{"formula": "orthorhombic copper metasilicate", "sg": "Pmma", "case": "P_Cu center, site fraction 1/6", "xc": "r2SCAN+D3(BJ)", "remark": "not the ground state", "average bond length at the dopant site (4 nearest neighbors) [angstrom]": 1.983, "change in average atomic volume [%]": 7.042}
{"formula": "Hf3Si2", "sg": "P4/mbm", "case": "(101) surface, 6.4 Å film", "xc": "HSE06 hybrid DFT", "workfunction [eV]": 3.7}
{"formula": "Ba4P2S", "sg": "Pnma", "xc": "r2SCAN+rVV10", "average volume per atom [Å^3/atom]": 35}
{"formula": "orthorhombic vanadium tetrafluoride", "sg": "Cmmm", "xc": "r2SCAN+U+rVV10", "average volume per atom [Å^3/atom]": 12, "experimental value": "VF4 (P21/c): volume = 12.83 Å³/atom (diffraction)"}